Calculated properties

Cd2AuCa (space group Cmcm, orthorhombic) by PBEsol with the coupling to phonons => Sommerfeld coefficient 5.38 mJ/(mol K²)
Al2GaInSb4 (space group I-42m, tetragonal) by SevenNet-0 (machine-learned potential) => bulk elastic modulus 43 GPa
rock-salt AgBr (space group Fm-3m) by r²SCAN => formation energy -0.46 eV per atom [experimental value: formation enthalpy = -100.4 kJ/mol (bromargyrite, 298 K)]
V2LuYO8 (space group I-4m2, tetragonal), +1% biaxial strain in the (001) plane by GGA-PBE => strain energy 1.686 meV per atom, average in-plane stress (tensile positive) 2.212 GPa
Al2Ni2Si (space group P2/m, monoclinic) by r²SCAN => formation energy -0.59 eV per atom
zinc-blende BN by HSE06@PBE => calculated E_gap 5.87 eV [experimental value: band gap = 6.1 eV (cubic)]
SbB2H6Br3 (space group Cm, monoclinic) by r²SCAN+rVV10 => volume per atom 18.2 Å³ per atom
AgLi (space group P-6m2, hexagonal) by GGA-PBEsol => volume per atom 15.8 Å³ per atom [experimental value: AgLi (Pm-3m): volume = 15.90 Å³/atom (diffraction)]
cubic CdSe (space group F-43m, cubic) by revTPSS => calculated E_gap 0.73 eV [experimental value: band gap = 1.7 eV (zincblende, 300 K)]
BeCo2 (space group I4/mcm, tetragonal), double counting: fixed, kelvin: 600 by PBEsol+DMFT at 600 K with a fixed double counting => proportion of states on the magnetic ions at the poorer edge of the DMFT band gap, defined as 0 if the gap is absent or set by a broad band 0.0 %
AlLaSr2O5 (space group Pna21, orthorhombic) by r²SCAN => volume per atom 14.6 Å³ per atom
AuLuOSe (space group Cmme, orthorhombic) by HSE => calculated E_gap 0.96 eV
Pt2Si (space group I4/mmm) by r²SCAN => basal-plane ρλ 17.08 10⁻¹⁶ Ω m², ρλ along the c-axis 6.296 10⁻¹⁶ Ω m²
AgTa2 (space group P-3m1, trigonal) by EAM (force field) (remark: doubtful: it relaxed to a cell whose proportions differ from the given one's by over 8%) => volume per atom 18.2 Å³ per atom
TlGaF6 (space group Pmmm) by HSE => calculated direct gap E_g^dir 3.67 eV
hexagonal diamond Si, at 8 GPa by GW (G₀W₀@PBE) => calculated E_gap 0.73 eV [experimental value: Si (4-layer polytype, P63/mmc) at ambient pressure: band gap = 1.2 eV (optical transmission)]